Simulation summary

| compound | symmetry | system | method | remark | result | observed |
|---|---|---|---|---|---|---|
| Gd3Ru | Pnma | - | r2SCAN meta-GGA | - | ⟨V<sub>Bader</sub>⟩(Gd) 25.4 Å³; ⟨V<sub>Bader</sub>⟩(Ru) 33.4 Å³ | - |
| SrPd2GaSb | P4/nmm | - | r2SCAN meta-GGA | - | ρ × λ (worst axis) 18.1 ×10⁻¹⁶ Ω m² | - |
| Fm-3m Al (110)/F-43m ZnS (110) | - | - | r2SCAN+rVV10 | this method failed a lab check: work of separation | W<sub>sep</sub> 0.652 J/m^2 | - |
| SrPd3Ag9 | C2/m | - | r2SCAN meta-GGA | - | plasma frequency ω<sub>p</sub> 5.25 eV; rms band velocity at the Fermi level 8.12 ×10⁵ m/s; interconnect figure of merit ρλ 15.1 ×10⁻¹⁶ Ω m²; minimum plasma frequency 5.10 eV; largest intraband plasma frequency 5.44 eV; resistivity–mean free path product along the best axis 13.8 ×10⁻¹⁶ Ω m² | - |
| TbZn<sub>12</sub> | I4/mmm, No. 139 | - | r2SCAN meta-GGA | - | L* (CIELAB colour) 85; CIELAB a* -2; CIE 1976 b* coordinate -4; chroma in the CIE L*a*b* colour space 5 | - |
| LaAg<sub>2</sub>Al<sub>2</sub> | I4/mmm, No. 139 | at 6 GPa | HSEsol | - | near-Fermi-level density of states (DOS, window half-width ≈ 0.2 eV) 0.429 states/eV per atom | - |
| WMo<sub>4</sub>Si<sub>3</sub> | I4/mcm, No. 140 | - | r2SCAN meta-GGA | - | reflectance dip wavelength 580 nm; dip reflectance 50 % | - |
| TiNiPtZn | I-4m2, No. 119 | - | r2SCAN meta-GGA | - | single-crystal elastic constant C11 224 GPa; single-crystal elastic constant C12 184 GPa; single-crystal elastic constant C13 162 GPa; single-crystal elastic constant C33 289 GPa; single-crystal elastic constant C44 97.5 GPa; single-crystal elastic constant C66 133 GPa | - |
| MgCu<sub>2</sub>SiSTe<sub>3</sub> | Cm, No. 8 | I dopant on a Te site (I<sub>Te</sub>) (site 1 of 2), 1 in 12 | GGA-PBEsol | doubtful | energy of substitution 0.62 eV | - |
| HfTe | I4<sub>1</sub>md, No. 109 | - | r2SCAN meta-GGA | - | modulus of rigidity 56 GPa; Young's modulus (Y) 144 GPa | - |
| Cs<sub>2</sub>Sn<sub>2</sub>O<sub>3</sub> | Pnma, No. 62 | - | r2SCAN+rVV10 | - | rms atomic displacement of cesium per Cartesian direction at 0 K 0.048 angstrom; rms atomic displacement of tin per Cartesian direction at 0 K 0.041 angstrom; rms atomic displacement of oxygen per Cartesian direction at 0 K 0.067 angstrom | - |
| KTlHgF<sub>6</sub> | P312, No. 149 | - | r2SCAN meta-GGA | - | 3p-projected electron count per K site in the occupied bands 6.0; occupied K 3p band centre relative to the VBM -9.68 eV; 6s-projected electron count per Tl site in the occupied bands 0.6; occupied Tl 6s band centre relative to the VBM -4.91 eV; 6p-projected electron count per Tl site in the occupied bands 0.5; occupied Tl 6p band centre relative to the VBM -2.70 eV | - |
| Y4C3 | I-43d | holes | HSE06 + SOC | - | peak relaxation-time-normalized power factor at 300 K 7.3 ×10¹⁰ W/(m K² s); peak relaxation-time-normalized power factor at 600 K 19 ×10¹⁰ W/(m K² s); peak relaxation-time-normalized power factor at 900 K 33 ×10¹⁰ W/(m K² s) | - |
| Cs<sub>3</sub>RbMn<sub>2</sub>Cl<sub>9</sub> | P-3m1, No. 164 | - | r2SCAN+U+rVV10 | - | plasma frequency ω<sub>p</sub> 0.64 eV; rms band velocity at the Fermi level 1.60 ×10⁵ m/s; interconnect figure of merit ρλ 215 ×10⁻¹⁶ Ω m²; minimum plasma frequency 0.32 eV; largest intraband plasma frequency 0.75 eV; resistivity–mean free path product along the best axis 166 ×10⁻¹⁶ Ω m² | - |
| V<sub>4</sub>Cr<sub>2</sub>N<sub>3</sub> | C2, No. 5 | on the lattice of Nb2V4N3 | PBEsol+DMFT | - | calculated band gap 0.00 eV | - |
| ytterbium oxyhydroxide (YbO(OH)) | Pnma, No. 62 | - | r2SCAN meta-GGA | - | calculated band gap 0.66 eV | - |
| Ti<sub>3</sub>C<sub>2</sub> | Fddd, No. 70 | - | r2SCAN meta-GGA | - | 3d-projected electron count per Ti site in the occupied bands 2.8; DOS-weighted average of E − E<sub>F</sub> over occupied Ti 3d states -2.42 eV; 2p-projected electron count per C site in the occupied bands 3.4; DOS-weighted average of E − E<sub>F</sub> over occupied C 2p states -3.35 eV | - |
| Tb<sub>2</sub>CuGe<sub>4</sub>O<sub>12</sub> | P-1, No. 2 | - | r2SCAN meta-GGA | 4f levels left out | calculated band gap 2.04 eV | - |
| In7GaSe6S2 | P1 | neutral In vacancy (site 5 of 7), 32-atom cell | SCAN+rVV10 | - | calculated widest DOS gap near the Fermi level E<sub>F</sub> 0.796 eV; calculated E<sub>LUMO</sub> − E<sub>HOMO</sub> 0.000 eV | - |
| BaCaNiZn | R3m | - | r2SCAN+rVV10 | - | layer strain upon isolation from the bulk 0.0 %; center-to-center distance between adjacent layers in the bulk 7.79 angstrom; shortest interlayer contact 4.50 angstrom | - |
| ordered ZnS<sub>0.4</sub>Se<sub>0.6</sub> | Imm2, No. 44 | +2.4% uniaxial strain along [010], other dimensions held | OFR2 | - | calculated band gap 1.50 eV | ZnS0.4Se0.6 (alloy, F-43m): band gap 2.83 eV (film, optical transmittance) |
| Sc<sub>3</sub>Ti<sub>5</sub>N<sub>8</sub> | R-3m, No. 166 | - | r2SCAN+DMFT at 600 K with a fixed double counting, paramagnetic | - | DMFT spectral gap in the paramagnetic state 0.0 eV; m*/m<sub>DFT</sub> from DMFT 1.16; γ per formula unit (DMFT) 12.0 mJ/(mol K²); maximum instantaneous local moment along a single axis (DMFT) 1.43 μB; largest long-lived local moment along one axis in paramagnetic DMFT 0.10 μB | - |
| ordered AlP<sub>0.25</sub>As<sub>0.75</sub>(11-20) slab | P3m1, No. 156 | 4.0 Å film | HISS | - | calculated lowest direct band-gap energy E<sub>dir</sub> 3.263 eV | - |
| Ni<sub>2</sub>AgAl<sub>3</sub> | P4/mmm, No. 123 | - | r2SCAN meta-GGA | metallic, and in good metals electrons carry most of the heat | κ<sub>el</sub> at 300 K from the Wiedemann–Franz relation 100 W/mK; ratio of bulk to shear moduli (K/G) 2.37; P-wave velocity V<sub>P</sub> 5.91 km s⁻¹; transverse speed of sound 3.07 km s⁻¹; Debye-averaged speed of sound 3.44 km s⁻¹; T<sub>D</sub> 433 K; theoretical minimum κ<sub>L</sub> 1.2 W/mK | - |
| Fr<sub>2</sub>PbO<sub>3</sub> | Cmcm, No. 63 | - | HSE06 hybrid DFT | - | calculated E<sub>g</sub>^dir 2.62 eV; calculated E<sub>gap</sub> with SO coupling 2.60 eV; calculated SOC-corrected minimum direct gap 2.61 eV | - |
| Pt<sub>2</sub>NiPdGe<sub>2</sub> | P-4m2, No. 115 | - | r2SCAN meta-GGA | - | V/N 14.5 Å^3/atom | - |
| Rb<sub>2</sub>Zn<sub>2</sub>H<sub>4</sub>ClF | I4/mmm, No. 139 | - | PET-MAD-S 1.6 (machine-learned potential) | - | lowest optical phonon frequency at Γ (imaginary shown as negative) -1178 1/cm | - |
| Ag<sub>2</sub>In | Cmcm, No. 63 | - | r2SCAN meta-GGA | - | single-crystal elastic constant C11 120 GPa; single-crystal elastic constant C12 63.2 GPa; single-crystal elastic constant C13 68.5 GPa; single-crystal elastic constant C22 116 GPa; single-crystal elastic constant C23 65.5 GPa; single-crystal elastic constant C33 129 GPa | - |
| barium zincate (BaZnO<sub>2</sub>) | Cmcm, No. 63 | - | r2SCAN meta-GGA | - | highest infrared-active longitudinal optical mode frequency 661 1/cm | - |
| orthorhombic MoWIr2Co4 | Amm2 | (1,1) superlattice | MACE-MPA-0 (machine-learned potential) | - | V/N 12.8 Å^3/atom | - |
| Co<sub>5</sub>Ga<sub>2</sub>As | Pbam, No. 55 | - | r2SCAN meta-GGA | - | 3d-projected electron count per Co site in the occupied bands 7.9; DOS-weighted average of E − E<sub>F</sub> over occupied Co 3d states -2.04 eV; 4s-projected electron count per Ga site in the occupied bands 1.2; DOS-weighted average of E − E<sub>F</sub> over occupied Ga 4s states -7.71 eV; 4p-projected electron count per Ga site in the occupied bands 2.5; DOS-weighted average of E − E<sub>F</sub> over occupied Ga 4p states -4.31 eV | - |
| minrecordite (CaZn(CO<sub>3</sub>)<sub>2</sub>) | - | - | r2SCAN meta-GGA | - | mean on-site force constant Φ<sub>ii</sub> of Ca 126 N/m; mean on-site force constant Φ<sub>ii</sub> of Zn 130 N/m; mean on-site force constant Φ<sub>ii</sub> of C 896 N/m; mean on-site force constant Φ<sub>ii</sub> of O 396 N/m | - |